Compound & Symmetry & Case & Functional & Result & observed \\
\hline
InGa4N2As3 & R3m & at 3 GPa & r2SCAN meta-GGA & unit-cell edge length a 3.696 Å; lattice parameter c 46.44 Å; calculated density 5.863 g cm⁻³; average nearest-neighbour interatomic distance 2.199 Å; minimum first-shell distance around As 2.331 Å; largest As–ligand distance in the first coordination shell 2.522 Å & - \\
corundum-type V2O3 & R-3c & - & vdW-DF-cx & unit-cell edge length a 4.793 Å; lattice parameter c 14.242 Å & a = 4.942, c = 14.016 Å (diffraction) \\
C26H18N4Ni & Cmc21 & at 2 GPa & r²SCAN+rVV10 & unit-cell edge length a 20.02 Å; b lattice parameter 12.49 Å; lattice parameter c 6.438 Å; calculated density 1.837 g cm⁻³; average nearest-neighbour interatomic distance 1.169 Å; minimum first-shell distance around N 1.321 Å & C26H18N4Ni (Cmc21): a = 20.428, b = 12.905, c = 6.973 Å (150 K, diffraction, on the paper's own axes) \\
rhombohedral ordered In$_{0.75}$Al$_{0.25}$P$_{0.75}$Sb$_{0.25}$ & R3m & - & r2SCAN meta-GGA & unit-cell edge length a 8.403 Å; lattice parameter c 10.38 Å; calculated density 4.600 g cm⁻³; average nearest-neighbour interatomic distance 2.501 Å & - \\